Within r2SCAN+rVV10, Sb (Pm3̄m) is found to have an absorption of a small sphere in water (400 to 700 nm) of 2.7 μm²/μm³ and an absorption of a small sphere in water (700 to 1350 nm) of 0.82 μm²/μm³. Within r²SCAN, La₂Co₃PdAs₄ (P4̄m2) is found to have a mean Bader basin volume (La) of 20.2 Å³, a mean Bader basin volume (Co) of 13.1 Å³, a mean Bader basin volume (Pd) of 18.4 Å³ and a mean Bader basin volume (As) of 19.2 Å³. Within HSE06 with spin–orbit coupling, positive charge carriers (holes) in SrSb₂ (P2₁/m) is found to have a highest power factor over relaxation time (with a coefficient of at least 100 microvolt per K, 300 K) of 4.4 ×10¹⁰ W/(m K² s) and a highest power factor over relaxation time (with a coefficient of at least 100 microvolt per K, 600 K) of 17 ×10¹⁰ W/(m K² s). Na3Ca2BiO6 (Fddd) was studied in r2SCAN shifted to the HSE06 gap, where its refractive index at 589 nm (along a) equals 1.92, its refractive index at 589 nm (along b) equals 1.95 and its refractive index at 589 nm (along c) equals 1.96. Within r2SCAN with spin–orbit coupling, LaY3V4O16 (C222) is found to have a valence spin splitting of 0.00 meV and a conduction spin splitting of 0.00 meV. CuPt₂S₄ (P2/m) was studied in r²SCAN, where its elastic constant (C11) equals 179 GPa, its elastic constant (C12) equals 70.7 GPa, its elastic constant (C13) equals 69.1 GPa, its elastic constant (C22) equals 186 GPa, its elastic constant (C23) equals 66.3 GPa and its elastic constant (C33) equals 144 GPa. Cu₂CdSiSe₂S₂ (C2) was studied in r²SCAN, where its elastic constant (C46) equals -0.7 GPa. AlB2-type VB₂ was studied in MS2, where its bulk modulus equals 299 GPa. In the lab, VB2 (P6/mmm) shows a bulk modulus of 322 GPa. Within PET-MAD-S 1.6 (machine-learned potential), BaSCl (C2/m) is found to have a formation energy of -2.26 eV/atom. Within r²SCAN, TiVRh₂ (Amm2) is found to have a field gradient Vzz (Ti) of -0.56 ×10²¹ V/m², a field gradient's asymmetry (Ti) of 0.82, a quadrupole coupling size (Ti) of 3.36 MHz, a highest NQR line (Ti) of 0.668 MHz, a field gradient Vzz (V) of 1.33 ×10²¹ V/m² and a field gradient's asymmetry (V) of 0.60. Within HSE06 with spin–orbit coupling, positive charge carriers (holes) in SbAsTe₃ (C2/m) is found to have a Seebeck coefficient at 300 K (doping 1e+18 per cm³) of 361 μV/K, a Seebeck coefficient at 300 K (doping 1e+19 per cm³) of 190 μV/K, a Seebeck coefficient at 300 K (doping 1e+20 per cm³) of 79 μV/K and a Seebeck coefficient at 300 K (doping 1e+21 per cm³) of 57 μV/K. Within r²SCAN, TaWZr₂C₄ (Pmm2) is found to have a density of 10.16 g/cm³, a mean distance to the nearest neighbour of 2.231 Å, a lattice constant a of 3.107 Å, a lattice constant b of 5.745 Å, a lattice constant c of 5.453 Å and a mean distance from the Zr site to its 6 nearest neighbours of 2.382 Å. Within r2SCAN+rVV10, Rb₂IrBr₂Cl₄ (I4/mmm) is found to have a quadrupole coupling size (Br) of 310 MHz, a highest NQR line (Br) of 155 MHz, a field gradient Vzz (Cl) of 20.4 ×10²¹ V/m², a field gradient's asymmetry (Cl) of 0.12, a quadrupole coupling size (Cl) of 40.2 MHz and a highest NQR line (Cl) of 20.2 MHz. GaS₂ (P1̄) was studied in r2SCAN with spin–orbit coupling (remark: The undoped crystal's own electrons and holes change the coefficient by 10 μV/K or more up to 10¹⁸ per cm³ at 900 K, and the second set's often at heavier doping and lower temperature too. Those values hang on the gap, and on giving electrons and holes the same relaxation time. r2SCAN usually makes a gap too narrow. HSE06 gives these bands a gap of 2.16 eV), where its undoped Seebeck coefficient with scattering by density of states (900 K) equals -788 μV/K. Within r2SCAN and r2SCAN+rVV10, InPSe3S (P1) (remark: signs depend on the cell's orientation) is found to have a Pockels coefficient (r62) of 0.82 pm/V, a Pockels coefficient (r33) of -0.58 pm/V, a Pockels coefficient (r61) of -0.53 pm/V, a Pockels coefficient (r43) of 0.51 pm/V, a Pockels coefficient (r21) of 0.25 pm/V and a Pockels coefficient (r32) of 0.14 pm/V. Within r²SCAN, Cu2C2N3H2Br2 (C2/c) is found to have an elastic constant (C11) of 26.9 GPa, an elastic constant (C12) of 24.0 GPa, an elastic constant (C13) of 25.4 GPa, an elastic constant (C22) of 53.7 GPa, an elastic constant (C23) of 17.2 GPa and an elastic constant (C33) of 46.1 GPa. Within r2SCAN+rVV10, Ca₄AuBiO (I4mm) is found to have a bulk modulus of 49 GPa. Within GLLB-SC, Hf₂N₂S (P3̄m1) (+2.25% uniaxial strain parallel to [0001]) is found to have a computed band gap of 2.03 eV. Within SCAN, gamma-TiAl is found to have a volume of 16.0 Å³/atom. SrIrPdGaSn (P4/nmm) was studied in r²SCAN, where its field gradient Vzz (Sr) equals 0.06 ×10²¹ V/m², its field gradient's asymmetry (Sr) equals 0.00, its field gradient Vzz (Pd) equals -3.02 ×10²¹ V/m² and its field gradient's asymmetry (Pd) equals 0.00. Within r²SCAN, FeSi-type PdAl is found to have an interband ε2 (0.5 eV) of 17, an interband ε2 (0.75 eV) of 38, an interband ε2 (1 eV) of 44, an interband ε2 (1.25 eV) of 30, an interband ε2 (1.5 eV) of 26 and an interband ε2 (2 eV) of 17. The complex formed by a carbon-on-oxygen substitution and an yttrium-on-zirconium substitution in monoclinic ZrO₂ was studied in HSE06, where its binding energy (positive if they attract) (Fermi level at mid-gap) equals 1.30 eV, its binding energy (positive if they attract) (Fermi level at the conduction band's bottom) equals -0.78 eV and its binding energy (positive if they attract) (between neutral defects) equals 2.98 eV. Zr₂Co₂Pt (P4/mbm) was studied in r²SCAN, where its field gradient Vzz (Zr) equals 2.69 ×10²¹ V/m², its field gradient's asymmetry (Zr) equals 0.80, its quadrupole coupling size (Zr) equals 11.5 MHz, its highest NQR line (Zr) equals 3.13 MHz, its field gradient Vzz (Co) equals 3.86 ×10²¹ V/m² and its field gradient's asymmetry (Co) equals 0.23. Within r2SCAN+rVV10, Cs₂Sc₂ZrS₆ (C2/m) is found to have an energy above hull of 0.0 meV/atom, a cohesive energy of 5.14 eV/atom and a density of 3.55 g/cm³. Within r²SCAN, BaAl2Te4 (P4/nbm) is found to have a volume of 36.0 Å³/atom. As measured, it has a volume of 34.77 Å³/atom (diffraction). Positive charge carriers (holes) in Ag₂CdGeTeSe₃ (Cm) was studied in HSE06 with spin–orbit coupling, where its highest power factor over relaxation time (300 K) equals 11 ×10¹⁰ W/(m K² s), its highest power factor over relaxation time (600 K) equals 30 ×10¹⁰ W/(m K² s) and its highest power factor over relaxation time (900 K) equals 47 ×10¹⁰ W/(m K² s). Sc₂Se₃ (P3̄m1) was studied in r2SCAN+rVV10, where its energy above hull equals 73 meV/atom, its cohesive energy equals 5.21 eV/atom and its density equals 4.43 g/cm³. Experiment gives Sc2Se3 (Fddd) a cohesive energy of 4.91 eV per atom (heats of formation). Experiment gives Sc2Se3 (Sc2S3 type, orthorhombic, Fddd) a density of 4.55 g/cm³ (298 K). Within r2SCAN+U, Fe₁₀O₉F₁₁ (Pm) is found to have a nearest neighbours (Fe–O) of 1.85 Å and a nearest neighbours (Fe–F) of 1.99 Å. Within r2SCAN+rVV10, In₄IBrCl₂ (P2/m) is found to have an electron mass (along b) of 0.20 m_e, an electron mass (along a) of 0.22 m_e and an electron mass (normal to the ab plane) of 0.33 m_e. BaSrYSbO₆ (P222) was studied in r²SCAN, where its volume equals 14.6 Å³/atom. LiI (P6₃mc) was studied in r²SCAN (remark: signs depend on the cell's orientation), where its second-harmonic coefficient (d33) equals -0.14 pm/V and its second-harmonic coefficient (d31) equals -0.11 pm/V. Pt₂AgAu (R3̄m) was studied in r²SCAN, where its elastic constant (C11) equals 320 GPa, its elastic constant (C12) equals 149 GPa, its elastic constant (C13) equals 140 GPa, its elastic constant (C33) equals 265 GPa, its elastic constant (C44) equals 29.6 GPa and its elastic constant (C14) equals 10.8 GPa.